Simulation summary

Calculations on Au2Cs4SbP in Amm2 with DFT-HSE06 yield a calculated band gap of 1.55 eV. With r2SCAN+U, we obtain for K3CoO4 in Pnma a net moment of 0.00 μB per atom. Calculations on LiGaC2N4 in C2/m with r2SCAN+D4 yield a density of 3.22 g/cm³ and an energy above competing phases of 92 meV/atom. With DFT-r2SCAN, we obtain for CuNiO2H2F2 in Fdd2 an energy of formation of -1.43 eV per atom. With r2SCAN+rVV10, we obtain for Bi-II a net moment of 0.00 μB per atom. With DFT-r2SCAN, we obtain for CaB2S4 in I-4 an energy of formation of -1.00 eV per atom. Calculations on face-centered cubic Pb with DFT-PBEsol yield a density of states within about 0.4 eV of the Fermi level of 0.484 states/eV per atom, a shear modulus (Hill average) of 12.13 GPa, a Young's modulus (Hill average) of 33.48 GPa, an elastic constant C11 of 54.67 GPa, an elastic constant C12 of 42.77 GPa and an elastic constant C44 of 19.45 GPa. Measurements on Pb (Fm-3m) find a shear modulus of 5.5 GPa (293 K), a Young's modulus of 16 GPa (fcc, 298 K), a C11 of 48.3 GPa (fcc, single crystal, 298 K), a C12 of 42.3 GPa (at room temperature, on a single crystal) and a C44 of 14.4 GPa (single crystal, 293 K, adiabatic, vibrating rod resonance). With PBE+D3(BJ), we obtain for Al2NP in R3m (-0.8% isotropic strain within the (0001) plane) a bulk modulus of 119 GPa. With DFT-PBE, we obtain for V2B2As in R-3m an energy of formation of -0.56 eV per atom. Calculations on GeSi3 in P-4m2 (+3.6% biaxial strain in the (110) plane, other dimensions held) with DFT-r2SCAN yield a mean distance to the nearest neighbour of 2.427 Å, a shortest distance from Ge to its first shell of neighbours of 2.452 Å and a longest distance from Ge to its first shell of neighbours of 2.452 Å. With DFT-HSE06, we obtain for SnCdTl2Te4 in I-42m a calculated band gap of 0.99 eV. Calculations on Nb2RuCu in I4/mmm with DFT-PBEsol yield an elastic constant C13 of 181.6 GPa, an elastic constant C33 of 328.3 GPa, an elastic constant C44 of 106.3 GPa, a Drude plasma energy (mean over directions) of 5.759 eV, a Drude plasma energy (in the basal plane) of 5.898 eV and a Drude plasma energy (along c) of 5.470 eV.